DFT results

Compound; Space group; System; Functional; Remark; Highest-frequency Γ mode without LO–TO splitting [1/cm]; experiment
tetragonal yttrium dicarbide; -; uniaxial [001] strain of -2%; PET-OMat-S (machine-learned potential); without LO-TO splitting; 1674; -
TaNbMo2; P2/m, #10; -; MACE-MPA-0 (machine-learned potential); without LO-TO splitting; 220; -
BaPbSn2O6; P4/mmm; -; GGA-PBEsol; without LO-TO splitting; 717; -
rocksalt calcium sulphide; -; under 1 GPa; DFT-LDA; without LO-TO splitting; 250; CaS (Fm-3m) at ambient pressure: highest zone-centre phonon 229 cm⁻¹ (single crystal, infrared reflection)
TaW2Mo; Pmmm, #47; -; GGA-PBEsol; without LO-TO splitting; 254; -
CdZnS2; P-4m2, #115; +2.4% (001) biaxial strain, out-of-plane dimension fixed; PET-OMAD-S+D3(BJ) (machine-learned potential); without LO-TO splitting; 295; -
AlB2-type YB2; P6/mmm; -0.75% biaxial strain in the (10-10) plane; GGA-PBEsol; without LO-TO splitting; 649; -
NaNdO2; I41/amd, #141; -; r²SCAN; without LO-TO splitting; 391; -
Mo3Ru2Al; P4/mmm, #123; -; GGA-PBEsol; without LO-TO splitting; 341; -
AgAuS; Fddd; -; r²SCAN; without LO-TO splitting; 348; -
Pt2GeSi; P4/mmm; -; GGA-PBEsol; without LO-TO splitting; 321; -
Al4As3Sb; P3m1, #156; -; PET-OMAD-S (machine-learned potential); without LO-TO splitting; 358; -
TiAlCu2; P4mm, #99; -; EAM (force field); without LO-TO splitting; 278; -
CdZn2Se2Te; P3m1, #156; -; GGA-PBE; without LO-TO splitting; 214; -
antifluorite rubidium sulphide; Fm-3m, #225; biaxial ε_∥ = -1.2%, (110) plane; GGA-PBEsol; without LO-TO splitting; 156; -
Ti2MoCN2; I4/mmm, #139; -; GGA-PBEsol; without LO-TO splitting; 633; -